What is the electron affinity of Co? It is 64 kJ/mol. In the gas phase, Ni has an electron affinity of 112 kJ/mol as a free atom. For Cu, the electron affinity is 119 kJ/mol. What is the electron affinity of Zn? It is zero or negative, since the atom doesn't bind an extra electron.